DFT results

crystal & space group & experiment & functional & remark & result \\
\hline
potassium hexafluororuthenate(V) & R$\bar{3}$m, rhombohedral & - & HSE06 & - & theoretical min. direct gap 3.91 eV \\
gadolinium scandate & Pnma, orthorhombic & - & HSE06 & - & theoretical min. direct gap 6.19 eV \\
Bi3ScS6 & R-3 & - & HSE06 & - & theoretical min. direct gap 2.36 eV \\
NaIn$_{4}$I$_{5}$ & I4/m, tetragonal & - & HSE06 & - & theoretical min. direct gap 2.10 eV; theoretical E$_{g}$ (with SOC) 2.04 eV; theoretical smallest direct gap including spin–orbit coupling (SOC) 2.04 eV \\
Pt$_{2}$In$_{14}$Ga$_{3}$O$_{8}$F$_{15}$ & R$\bar{3}$, rhombohedral & - & r2SCAN & - & theoretical min. direct gap 2.53 eV; theoretical E$_{g}$ (with SOC) 2.47 eV \\
Cs$_{2}$SrSi$_{4}$ & R3, rhombohedral & - & HSE06 & - & theoretical min. direct gap 2.18 eV; theoretical E$_{g}$ (with SOC) 2.12 eV \\
Zn4B6O12Te & I-43m & - & HSE06 & - & theoretical min. direct gap 6.05 eV; theoretical E$_{g}$ (with SOC) 5.90 eV; theoretical smallest direct gap including spin–orbit coupling (SOC) 5.90 eV \\
sodalite-type zinc oxide & - & ZnO (P63mc): band gap 3.37 eV (powder, 10 K, photoluminescence) & r2SCAN & - & theoretical min. direct gap 1.38 eV \\
Rb3CeSc2Se6 & C2/m & - & r2SCAN+rVV10 & - & theoretical min. direct gap 0.60 eV \\
Ra$_{2}$Ca$_{2}$Bi$_{2}$O & I4/mmm, tetragonal & - & HSE06 & - & theoretical min. direct gap 0.93 eV; theoretical E$_{g}$ (with SOC) 0.27 eV; theoretical smallest direct gap including spin–orbit coupling (SOC) 0.27 eV \\
La2Ti2SiO9 & C2/m & - & HSE06 & - & theoretical min. direct gap 4.27 eV; theoretical E$_{g}$ (with SOC) 4.24 eV \\
SrCaF5 & P4/mmm & - & HSE06 & - & theoretical min. direct gap 1.02 eV \\
CsPaS$_{3}$ & Pm$\bar{3}$m, cubic & - & HSE06 & - & theoretical min. direct gap 2.09 eV; theoretical E$_{g}$ (with SOC) 1.85 eV; theoretical smallest direct gap including spin–orbit coupling (SOC) 1.85 eV \\
lanthanum nickel manganite & C2/m, monoclinic & - & HSE06 & - & theoretical min. direct gap 3.35 eV \\
ScV$_{2}$O$_{6}$ & Cm, monoclinic & - & HSE06 & - & theoretical min. direct gap 2.39 eV \\
SrGa3(BO3)4 & R32 & - & HSE06 & - & theoretical min. direct gap 0.31 eV \\
Ba$_{2}$LuAlSe$_{5}$ & P$\bar{1}$, triclinic & - & r2SCAN+rVV10 & - & theoretical min. direct gap 2.34 eV \\
K$_{2}$NaNpO$_{5}$ & Immm, orthorhombic & - & HSE06 & - & theoretical min. direct gap 3.12 eV; theoretical E$_{g}$ (with SOC) 2.59 eV; theoretical smallest direct gap including spin–orbit coupling (SOC) 2.74 eV \\
Ba2Ce3S8 & C2/m & - & HSE06 & - & theoretical min. direct gap 2.30 eV; theoretical E$_{g}$ (with SOC) 2.13 eV \\
magnesium pyrovanadate & C2/m, monoclinic & - & HSE06 & - & theoretical min. direct gap 4.18 eV; theoretical E$_{g}$ (with SOC) 3.99 eV \\
Li2AuSiO4 & C2/c & - & HSE06 & - & theoretical min. direct gap 2.17 eV \\
BaCu(SO$_{4}$)$_{2}$ & P$\bar{1}$, triclinic & - & HSE06 & - & theoretical min. direct gap 4.12 eV \\
CsCd$_{2}$Cl$_{5}$ & Cmcm, orthorhombic & - & HSE06 & - & theoretical min. direct gap 4.37 eV; theoretical E$_{g}$ (with SOC) 4.25 eV \\
Ga2VMoO6 & C2/c & - & HSE06 & - & theoretical min. direct gap 2.31 eV \\
NaSrFeH$_{6}$ & F$\bar{4}$3m, cubic & - & HSE06 & - & theoretical min. direct gap 3.37 eV \\
Na$_{2}$CePrS$_{4}$ & P2/m, monoclinic & - & r2SCAN & 4f levels left out & theoretical min. direct gap 0.73 eV \\
Rb3V2Cl2F5 & I4/mmm & - & HSE06 & - & theoretical min. direct gap 4.50 eV \\
potassium niobate & Amm2, orthorhombic & - & HSE06 & - & theoretical min. direct gap 4.24 eV \\
BaTiPoO$_{6}$ & P$\bar{3}$1c, trigonal & - & HSE06 & - & theoretical min. direct gap 2.86 eV; theoretical E$_{g}$ (with SOC) 2.85 eV; theoretical smallest direct gap including spin–orbit coupling (SOC) 2.89 eV \\
Zn$_{2}$TeSe & R3m, rhombohedral & ZnSe0.5Te0.5 (alloy, F-43m): band gap 2.12 eV & HSE06 & - & theoretical min. direct gap 1.55 eV; theoretical E$_{g}$ (with SOC) 1.26 eV; theoretical smallest direct gap including spin–orbit coupling (SOC) 1.26 eV \\
YBiThTe$_{2}$ & R3m, rhombohedral & - & r2SCAN+D4 & - & theoretical min. direct gap 1.49 eV \\
TlLu(SeO$_{4}$)$_{2}$ & P$\bar{3}$m1, trigonal & - & HSE06 & - & theoretical min. direct gap 6.01 eV; theoretical E$_{g}$ (with SOC) 5.51 eV; theoretical smallest direct gap including spin–orbit coupling (SOC) 5.93 eV \\